When Al2O3 (R-3c) is measured, the volume is 8.50 Å³/atom (diffraction). Calculations on Al2O3 [Pbcn] with DFT (r2SCAN) yield a cell volume per atom of 8.3 A^3/atom.

With DFT (r2SCAN), we obtain for RhPd$_{3}$Si$_{2}$ [Pmc2$_{1}$] a cell volume per atom of 13.9 A^3/atom.

With r2SCAN+rVV10, we obtain for Ca$_{5}$Cu$_{2}$Ga$_{2}$As$_{4}$S$_{2}$ [R$\bar{3}$m] a cell volume per atom of 21.6 A^3/atom.

Calculations on ordered Mg$_{0.4}$Hg$_{0.2}$Zn$_{0.4}$Se [I$\bar{4}$m2] (under 1 GPa) with DFT (PBEsol) yield a cell volume per atom of 24.6 A^3/atom.

With hybrid DFT (HSE06), we obtain for Cu₂ZnGeS₃Te [P1, triclinic] a cell volume per atom of 20.8 A^3/atom.

With DFT (LDA), we obtain for Na$_{3}$InCl$_{6}$ [R3] (under 1 GPa) a cell volume per atom of 22.6 A^3/atom.

Calculations on Ca2RhPdZn [Cm] with DFT (PBEsol) yield a cell volume per atom of 20.1 A^3/atom.

With DFT (r2SCAN), we obtain for Rb$_{2}$ZrSi$_{3}$O$_{9}$ [P6$_{3}$/m] a cell volume per atom of 14.8 A^3/atom.

With Stillinger-Weber (force field), we obtain for Zn$_{2}$HgS$_{3}$ [Cmc2$_{1}$] a cell volume per atom of 21.4 A^3/atom.

With DFT (r2SCAN), we obtain for ordered Ga$_{0.25}$Al$_{0.75}$Sb$_{0.75}$As$_{0.25}$ [Pmm2] (+1.5% (100) biaxial strain) a cell volume per atom of 28.3 A^3/atom.

With SevenNet-l3i5 (machine-learned potential), we obtain for Mn$_{2}$IrCo$_{2}$PdGa$_{2}$ [P$\bar{4}$m2] (under 4 GPa) a cell volume per atom of 13.0 A^3/atom.

With SOGGA, we obtain for ordered Al$_{1.5}$Ga$_{0.5}$S$_{2}$Te [Cm] a cell volume per atom of 24.6 A^3/atom.

With DFT (r2SCAN), we obtain for MoPt4Cu [C2/m] a cell volume per atom of 14.7 A^3/atom.

Calculations on MgZrCu$_{3}$ [Cmcm] with DFT (r2SCAN) yield a cell volume per atom of 15.4 A^3/atom.

With DFT (r2SCAN), we obtain for Fe$_{5}$Rh$_{6}$Zn [Immm] a cell volume per atom of 13.4 A^3/atom.

With r2SCAN+rVV10, we obtain for LaBi$_{3}$S$_{6}$ [P2$_{1}$/m] a cell volume per atom of 26.0 A^3/atom.